Calculated properties

- baddeleyite (zirconium oxide), Y-C pair (Y_Zr–C_O): HSE06 hybrid DFT (remark: shallow levels aren't counted) lowest stable charge -3 e
- Sn2HgS3 in I4/mmm, (100) surface, 7.9 Å film: GGA-PBEsol surface energy 0.22 J/m2
- AuAlSe₂ in Ibam, no. 72: r²SCAN+rVV10 shifted to the HSE06 gap computed onset above band gap 0.24 eV, onset of direct absorption at 10 per μm 2.87 eV, direct absorption at 589 nm 0.00 per μm, efficiency of an ideal solar cell 0.5 μm thick by direct absorption 15.0 %
- CuAlTe2 in I-42d: r²SCANh computed least direct gap 2.29 eV, computed band gap with spin-orbit coupling 2.12 eV, density 5.25 g/cm³, energy above competing phases -58 meV/atom; vs expt.: band gap 2.06 eV (approximate), band gap 2.18 eV (single crystal, 80 K, absorption edge from transmission and reflection), density 5.5 g/cm³ (chalcopyrite)
- MnWO4 in P2/c, (011) surface, ending in O over Mn: r²SCAN+U moment within spheres of topmost atoms (Mn) 4.05 μB
- CoMnSe₃ in C2/m, no. 12: r²SCAN+rVV10 density 6.30 g/cm³, energy above competing phases 74 meV/atom, cohesive energy 3.83 eV/atom, states at Fermi level 0.24 per eV per atom
- InVSe₂ in P6̄m2, no. 187: r2SCAN meta-GGA bulk modulus 42 GPa
- ordered W₀.₂₅Mo₀.₇₅SeS in P3m1, no. 156: r²SCAN+rVV10 mean Bader basin volume (W) 13.9 Å³, mean Bader basin volume (Mo) 13.0 Å³, mean Bader basin volume (Se) 23.2 Å³, mean Bader basin volume (S) 21.6 Å³
- RhNi₄ in I4/mmm, no. 139: GGA-PBEsol net moment 0.65 μB/atom
- In0.375Al0.625As0.5625P0.4375/In0.3125Ga0.6875As on In0.3125Ga0.6875As(001): HSE06 with spin–orbit coupling electron barrier from the first layer into the second -0.639 eV, hole barrier from the first layer into the second -0.474 eV, computed first layer's gap 1.906 eV, computed second layer's gap 0.793 eV
- ordered Ba₀.₅Ca₀.₅Al₂Se₂Te₂ in C222, no. 21: WC computed band gap 2.03 eV
- CsRbGeBr4 in I4mm: r²SCAN+D3(BJ)-ATM (remark: without LO-TO splitting) top optical phonon 133 cm-1
- rubidium hexachloroplatinate(IV) in Fm3̄m, no. 225: r²SCAN and r²SCAN+rVV10 highest polar longitudinal frequency 340 cm-1
- Sr₃ScP₃ in P2₁/c, no. 14: r²SCAN+rVV10 mean Bader basin volume (Sr) 21.1 Å³, mean Bader basin volume (Sc) 11.7 Å³, mean Bader basin volume (P) 42.3 Å³
- AuInSnSe3 in Cmcm, electrons: HSE06 with spin–orbit coupling Seebeck coefficient at 900 K (doping 1e+18 per cm³) -129 μV/K, Seebeck coefficient at 900 K (doping 1e+19 per cm³) -401 μV/K, Seebeck coefficient at 900 K (doping 1e+20 per cm³) -247 μV/K, Seebeck coefficient at 900 K (doping 1e+21 per cm³) -95 μV/K
- BaCuAsS₄ in I4̄, no. 82: r²SCAN+rVV10 elastic constant (C16) 0.2 GPa
- LuAg2Au2 in I4/m, random alloy: r2SCAN meta-GGA mixing energy -44.6 meV/atom, interaction parameter -0.223 eV per shared site, density 14.02 g/cm³, volume above Vegard's law 0.1 %
- Ca₃Ag₇Al₂ in R3̄m, no. 166: r2SCAN meta-GGA field gradient Vzz (Al) -1.37 ×10²¹ V/m², field gradient's asymmetry (Al) 0.00, quadrupole coupling size (Al) 4.85 MHz, highest NQR line (Al) 1.46 MHz
- BC8 elemental silicon, -1% biaxial strain parallel to (111): modified Tersoff (force field) volume 18.0 Å³/atom; vs expt.: unstrained Si (Ia-3): volume 18.26 Å³/atom (diffraction)
- Y₂Te₂Se in R3̄m, no. 166: r²SCAN+rVV10 exfoliation energy 16.8 meV/Å², depth of a free layer's highest filled level below the vacuum's 6.171 eV, net moment of a free layer 0 μB per nm², computed excess of a free layer's least direct gap over its band gap 0.65 eV, computed excess of a free layer's band gap over the crystal's 0.23 eV
- P63mc InN(0001)A on P63/mmc YSF(0001): r²SCAN+rVV10 with HSE06 band edges valence offset (film less substrate) 0.63 eV, conduction offset (film less substrate) -2.21 eV
- C-type lutetium disilicate, P replacing Si: DD-RSH-CAM transition level above valence band (+1/-1) 7.09 eV, transition level below conduction band (+1/-1) 1.45 eV
- LaSi₅ in Immm, no. 71: r2SCAN meta-GGA energy of formation -0.13 eV/atom
- GaAl3N4 in Cm, N on Al's site, site 2a at 0.5 0 0.5: r²SCAN with HSE06 band edges (remark: further charges may be stable) zero phonon line (electron capture at charge +1) 2.62 eV, relaxation energy (electron capture at charge +1) 0.82 eV, mean phonon energy (electron capture at charge +1) 63 meV, lower bound on the Huang Rhys factor (electron capture at charge +1) 13.1, classical barrier to nonradiative capture (electron capture at charge +1) 0.97 eV, emission peak if radiative (electron capture at charge +1) 1.79 eV
- Sc₃Ni₈Zn in R3m, no. 160: r2SCAN meta-GGA interband ε2 (0.5 eV) 90, interband ε2 (0.75 eV) 66, interband ε2 (1 eV) 40, interband ε2 (1.25 eV) 42, interband ε2 (1.5 eV) 37, interband ε2 (2 eV) 18
- Ba2P2S6 in P21/c, (010) surface, ending in half a plane of S over half a plane of S and P, from the bulk band edges: r²SCAN+rVV10 surface electron affinity 2.87 eV
- La₃GaSi in P2₁/m, no. 11: r2SCAN meta-GGA elastic constant (C44) 37.9 GPa, elastic constant (C55) 26.3 GPa, elastic constant (C66) 46.3 GPa, elastic constant (C15) 0.1 GPa, elastic constant (C25) -2.4 GPa, elastic constant (C35) -0.2 GPa
- Rb₃Nb₂S₁₁ in P2₁/c, no. 14: HSEsol net moment 0.00 μB/atom
- vanadia in P2₁/c, no. 14: r²SCAN+rVV10 layer spacing in the crystal 3.67 Å, shortest contact between layers 2.89 Å
- TlGeCl2F in P21/m: r²SCAN+rVV10 hole mass (at 7° from [101]) 1.8 m_e, hole mass (along b) 4.0 m_e, hole mass (at 17° from [10−1]) 4.4 m_e
- SrNiSi2O6 in C2/c: r²SCAN+U electron density of states mass 22 m_e, effective density of conduction states at 300 K 2.5e+21 per cm³, distance to the next conduction band of its spin 0.00 eV, hole mass 7.1 m_e, hole density of states mass 5.0 m_e, effective density of valence states at 300 K 2.8e+20 per cm³
- CsHoS₂ in R3̄m, no. 166, n-type carriers: HSE06 hybrid DFT Seebeck coefficient at 600 K (doping 1e+18 per cm³) -598 μV/K, Seebeck coefficient at 600 K (doping 1e+19 per cm³) -400 μV/K, Seebeck coefficient at 600 K (doping 1e+20 per cm³) -210 μV/K, Seebeck coefficient at 600 K (doping 1e+21 per cm³) -68 μV/K